Computed values

* P63/mmc AuSn(10-11) on P42/mnm SnO2(110): r2SCAN+rVV10 with HSE06 band edges (remark: this method failed a lab check: a barrier's change between two metals on one substrate) electron injection barrier -0.263 eV, hole injection barrier 3.12 eV
* Cs2Sn5Si3B16N16F24 in P1, no. 1: HSE high-frequency dielectric constant ε_∞ 2.42, lowest zone-center optical phonon frequency 2 1/cm, maximum zone-center phonon frequency with LO-TO splitting 1548 1/cm
* SrZrF6 in Fm-3m, no. 225: r²SCAN average volume per atom 21.8 Å³ per atom
* GeH4 in I-43m, no. 217: HSE06+D3 (remark: doubtful: two programs disagree under rev-vdW-DF2) lattice parameter a 5.396 Å
* LiRh2Ga in Fm-3m: r²SCAN CIE 1976 lightness 73, a* 8, b* coordinate in CIELAB colour space -2, metric chroma C*_ab 8
* KTlCl4 in I41/a, no. 88, under biaxial strain of +1.5% in the (100) plane: r²SCAN average volume per atom 31.1 Å³ per atom [lab value: unstrained KTlCl4 (I41/a): volume = 30.33 Å³/atom (diffraction)]
* RbHfF5 in Cmce: r²SCAN average frequency weighted by the Rb partial VDOS 72 1/cm, average frequency weighted by the Hf partial VDOS 175 1/cm, average frequency weighted by the F partial VDOS 308 1/cm
* SrNiCu2 in R3m, neutral Cu vacancy (site 1 of 2), 32-atom cell, from the pure elements: GGA-PBEsol formation enthalpy 1.48 eV